Computed values

GdMgPt (P-62m) was studied in DFT (r2SCAN), where its largest atomic moment equals 7.17 μB, its magnetisation equals 1.36 T, its size of the spin polarisation at Fermi level equals 27 % and its lead of parallel spins over the best other order equals 13 meV per magnetic atom. Experiment gives it a net moment of 2.41 μB/atom.
Within DFT (r2SCAN), C15 GdPt<sub>2</sub> is found to have a largest atomic moment of 7.11 μB, a magnetisation of 1.47 T, a size of the spin polarisation at Fermi level of 15 % and a lead of parallel spins over the best other order of 1 meV per magnetic atom. In the lab, it shows a net moment of 2.33 μB/atom (roughly, by magnetic measurements).
Within DFT (r2SCAN), Ac1 Fe2 Si2 (I4/mmm) is found to have a largest atomic moment of 2.37 μB, a magnetisation of 0.00 T and a size of the spin polarisation at Fermi level of 0.0 %.
Within DFT (r2SCAN), Cr1 F6 Pd1 (P-1) is found to have a largest atomic moment of 2.18 μB, a magnetisation of 0.00 T and a lead of parallel spins over the best other order of -21 meV per magnetic atom.
Within DFT (r2SCAN), Fe4 Mn1 Ta1 (F-43m) is found to have a largest atomic moment of 3.61 μB, a magnetisation of 1.78 T, a size of the spin polarisation at Fermi level of 3 % and a lead of parallel spins over the best other order of 163.4 meV per magnetic atom.
Within r2SCAN+rVV10, TlReOCl4 (C2/m) is found to have a largest atomic moment of 0.69 μB, a magnetisation of 0.00 T and a lead of parallel spins over the best other order of -29 meV per magnetic atom.
Within r2SCAN+U, As1 Fe1 O4 (C222<sub>1</sub>) is found to have a largest atomic moment of 3.84 μB, a magnetisation of 0.00 T and a lead of parallel spins over the best other order of -16 meV per magnetic atom. In the lab, As1 Fe1 O4 (P21/c) shows an ordered moment of 4.01 μB (for Fe, 4.2 K, time-of-flight neutron powder diffraction).
2H-LaBr<sub>2</sub> (P6<sub>3</sub>/mmc) was studied in r2SCAN+rVV10, where its largest atomic moment equals 0.34 μB, its magnetisation equals 0.00 T and its lead of parallel spins over the best other order equals -2 meV per magnetic atom.
cubic SrCrO<sub>3</sub> was studied in DFT (PBEsol), where its largest atomic moment equals 1.32 μB, its magnetisation equals 0.00 T, its size of the spin polarisation at Fermi level equals 0.0 % and its lead of parallel spins over the best other order equals -170 meV per magnetic atom. Experimentally, SrCrO3 (tetragonal perovskite, P4/mmm) has an ordered moment of 0.8 μB (for Cr, minority tetragonal phase).
Within DFT (r2SCAN), Ag1 F4 Mg1 (P2/m) (remark: the magnetic order is undecided) is found to have a largest atomic moment of 0.62 μB, a magnetisation of 0.15 T and a lead of parallel spins over the best other order of 0.0 meV per magnetic atom.
Within r2SCAN+U, Cr2 Li3 Mn1 O6 (P-1) is found to have a largest atomic moment of 3.32 μB, a magnetisation of 0.00 T and a lead of parallel spins over the best other order of -45 meV per magnetic atom.
Cl2 Eu2 H4 Zn1 (C2) was studied in DFT (r2SCAN), where its largest atomic moment equals 6.72 μB, its magnetisation equals 1.12 T and its lead of parallel spins over the best other order equals 1 meV per magnetic atom.
ordered YMg<sub>0.5</sub>Cd<sub>0.5</sub> (Fm-3m) was studied in DFT (r2SCAN), where its largest atomic moment equals 0.07 μB, its magnetisation equals 0.03 T, its size of the spin polarisation at Fermi level equals 19 % and its lead of parallel spins over the best other order equals 1 meV per magnetic atom.
Fe5 O12 Te2 (P-1) was studied in r2SCAN+U, where its largest atomic moment equals 3.89 μB, its magnetisation equals 0.11 T and its lead of parallel spins over the best other order equals -31 meV per magnetic atom.
Within DFT (r2SCAN), Ca1 Eu3 N2 (R3m) (remark: the magnetic order is undecided) is found to have a largest atomic moment of 6.66 μB, a magnetisation of 0.00 T, a size of the spin polarisation at Fermi level of 0.0 % and a lead of parallel spins over the best other order of -1 meV per magnetic atom.
Within hybrid DFT (HSE06), Ag1 Ba2 O3 (Immm) is found to have a largest atomic moment of 0.26 μB and a magnetisation of 0.00 T.
In1 Mn1 Na1 S3 (P2<sub>1</sub>) was studied in DFT (r2SCAN), where its largest atomic moment equals 4.15 μB, its magnetisation equals 0.00 T and its lead of parallel spins over the best other order equals -47 meV per magnetic atom.
Within r2SCAN+U, VO (Cm) is found to have a largest atomic moment of 2.14 μB.
Within DFT (r2SCAN), Ba3 Bi3 Cr1 O3 (P6<sub>3</sub>/mmc) is found to have a largest atomic moment of 2.22 μB, a magnetisation of 0.00 T, a size of the spin polarisation at Fermi level of 0.0 % and a lead of parallel spins over the best other order of -346 meV per magnetic atom.
Within r2SCAN+U, O3 Tl2 V1 (P2<sub>1</sub>/m) (remark: the magnetic order is undecided) is found to have a largest atomic moment of 0.71 μB, a magnetisation of 0.11 T and a lead of parallel spins over the best other order of 0.0 meV per magnetic atom.
Within DFT (PBEsol), thortveitite-type Cu<sub>2</sub>As<sub>2</sub>O<sub>7</sub> is found to have a largest atomic moment of 0.56 μB, a magnetisation of 0.00 T and a lead of parallel spins over the best other order of -46 meV per magnetic atom.
Within r2SCAN+U, BaNiO2 (I-42d) is found to have a largest atomic moment of 1.61 μB, a magnetisation of 0.00 T and a lead of parallel spins over the best other order of -13 meV per magnetic atom.
Al4 Ce1 Pt1 (Cmcm) was studied in DFT (r2SCAN), where its largest atomic moment equals 0.87 μB, its magnetisation equals 0.00 T, its size of the spin polarisation at Fermi level equals 0.0 % and its lead of parallel spins over the best other order equals -39 meV per magnetic atom.
Fe2 Sc1 Si2 (I4/mmm) was studied in DFT (PBE), where its largest atomic moment equals 0.77 μB, its magnetisation equals 0.00 T, its size of the spin polarisation at Fermi level equals 0.0 % and its lead of parallel spins over the best other order equals -9 meV per magnetic atom.
Fe3 Li1 O5 (C2/m) was studied in r2SCAN+U (remark: the magnetic order is undecided), where its largest atomic moment equals 3.96 μB, its magnetisation equals 0.00 T and its lead of parallel spins over the best other order equals -169 meV per magnetic atom.
O3 Ta2 V1 (Imma) was studied in DFT (PBE), where its largest atomic moment equals 0.68 μB, its magnetisation equals 0.00 T, its size of the spin polarisation at Fermi level equals 0.0 % and its lead of parallel spins over the best other order equals -6 meV per magnetic atom.
monoclinic perovskite BiMnO<sub>3</sub> (C2/c) was studied in r2SCAN+U, where its largest atomic moment equals 4.01 μB, its magnetisation equals 0.76 T and its lead of parallel spins over the best other order equals 49.6 meV per magnetic atom. When it is measured, the saturation moment per atom is 0.784 μB (monoclinic distorted perovskite, magnetization). When BiMnO3 (monoclinic perovskite, C2) is measured, the ordered moment is 3.2 μB (for Mn, 20 K, neutron powder diffraction).
Cu1 Mn5 Na4 O10 (C2/m) was studied in DFT (r2SCAN), where its largest atomic moment equals 3.23 μB and its lead of parallel spins over the best other order equals -71.4 meV per magnetic atom.
Li7 O6 Ru1 (R3) was studied in DFT (r2SCAN), where its largest atomic moment equals 1.59 μB, its magnetisation equals 0.00 T and its lead of parallel spins over the best other order equals -14 meV per magnetic atom.
Within r2SCAN+U, As2 Fe3 H2 O10 (P-1) is found to have a largest atomic moment of 3.96 μB, a magnetisation of 0.00 T and a lead of parallel spins over the best other order of -19 meV per magnetic atom.
Fe10 Ir3 Y5 (C2/m) was studied in DFT (PBE), where its largest atomic moment equals 2.39 μB, its magnetisation equals 0.87 T, its size of the spin polarisation at Fermi level equals 12 % and its lead of parallel spins over the best other order equals 5 meV per magnetic atom.
Ag1 F5 Ni1 (C2/c) was studied in r2SCAN+U, where its largest atomic moment equals 1.68 μB, its magnetisation equals 0.00 T and its lead of parallel spins over the best other order equals -9 meV per magnetic atom.